First-principles data

| formula | symmetry | system | experiment | method | result |
|---|---|---|---|---|---|
| SnInGeTe | P-3m1, No. 164 | - | - | r2SCAN+rVV10 | E$_{form}$ -0.21 eV per atom |
| rocksalt zirconium(III) nitride | - | oxygen substituting for nitrogen, 1 in 16 | - | PBEsol | density of states N(E) averaged over approximately E$_F$ ± 0.4 eV 0.320 states/eV per atom |
| PdCsF$_5$ | P2$_1$, No. 4 | - | - | r2SCAN+rVV10 | magnetic moment 0.00 μB/atom |
| ErNb4C5 | P63/mmc | - | - | r²SCAN | density 8.28 g/cc; energy relative to competing phases 53 meV/atom; DOS at E$_F$ 0.40 per eV per atom |
| NO$_2$ (nitrogen(IV) oxide) | R3m, No. 160 | start: HSE06 | - | derived from G0W0 from HSE06 | G₀W₀ quasiparticle gap opening relative to HSE06 1.65 eV |
| MgSiO$_4$H$_2$ | Pm, No. 6 | - | - | r2SCAN+rVV10 | E$_{form}$ -2.25 eV per atom |
| Mn$_4$KAs$_3$ | R-3m, No. 166 | - | - | r2SCAN+rVV10, averaged at 300 K | average hole effective mass 0.65 mₑ |
| Se3As2S11 | P-1 | -0.8% uniaxial strain along [001] | - | PBE+D3(BJ) | length of lattice vector a 7.764 Å; unit-cell parameter b 9.560 Å; lattice parameter c 10.99 Å; density 3.442 g/cc; average nearest-neighbor distance ⟨d$_{NN}$⟩ 2.196 Å; minimum first-shell distance around As 2.138 Å |
| AlBP$_2$ | P3m1, No. 156 | +1% biaxial strain in the (11-20) plane, other dimensions held | - | LDA | calculated bandgap energy 0.26 eV |
| TiBaF$_5$ | Imma, No. 74 | - | - | r²SCAN | E$_{form}$ -3.82 eV per atom |
| rocksalt strontium monoxide | - | +2.25% biaxial strain in the (001) plane | unstrained SrO (NaCl type, Fm-3m): smallest direct gap = 5.79 eV (single crystal, 2 K, direct gap at X point) | GW (G0W0 from PBE) | calculated direct gap E$_g$,dir 5.025 eV |
| NiCu | C2/m | - | - | MEAM (force field) | mean atomic volume 11.3 Å³ per atom |
| K$_2$Pt | Fm-3m, No. 225 | - | - | PET-OMAD-S (machine-learned potential) | lowest optical-branch frequency at the BZ center (negative for an imaginary mode) 95.89 1/cm |
| NbMnBr$_6$ | R3, No. 146 | double counting: following, kelvin: 600 | - | PBEsol+DMFT at 600 K, paramagnetic | calculated energy gap of the paramagnetic state from dynamical mean-field theory 0.0 eV; largest PM-state long-lived site magnetic moment along one axis calculated with DMFT 4.8 Bohr magnetons; maximum DMFT instantaneous local moment √⟨m_z²⟩ 4.84 Bohr magnetons |
| AlBr3 | P21/c | - | - | r2SCAN+rVV10 | magnetic moment 0.00 μB/atom |
| LiGaS2 | I-42d | - | - | PET-OMAD-S (machine-learned potential) | isotropic shear modulus μ (Hill approximation) 21.65 GPa; isotropic Young's modulus in the Voigt–Reuss–Hill (VRH) scheme 56.02 GPa; elastic tensor component C$_{11}$ 64.66 GPa; elastic tensor component C$_{12}$ 29.05 GPa; elastic tensor component C$_{13}$ 39.27 GPa; elastic tensor component C$_{33}$ 64.41 GPa |
| Y3GaN | Pm-3m | - | - | linear response in PBEsol | electron-phonon coupling constant λ 0.23 |
| antifluorite dirhodium phosphide | - | - | volume = 13.90 Å³/atom (diffraction) | r²SCAN | mean atomic volume 13.9 Å³ per atom |
| Rb$_2$HfF$_6$ (rubidium hexafluorohafnate(IV)) | P-3m1, No. 164 | - | - | HSE06 | calculated smallest direct band-gap energy E$_g$,dir 9.66 eV |
| Mg$_2$ScLi | Fm-3m, No. 225 | - | - | r²SCAN | E$_{form}$ 0.06 eV per atom |
| AcTeSe | P4/nmm, No. 129 | - | - | r2SCAN, from the optical spectrum | ħω_p (Drude) 5.00 eV |
| CI$_4$ (tetraiodomethane) | I-42m, No. 121 | - | - | HSE06 | calculated bandgap energy 1.84 eV |
| MgRuIrSb | P4/nmm | - | - | r²SCAN | bulk modulus B 184 GPa |
| LiBC (lithium borocarbide) | P6$_3$/mmc, No. 194 | +1% uniaxial strain along [1-100] | - | HSE06@PBE | calculated direct gap E$_g$,dir 1.943 eV |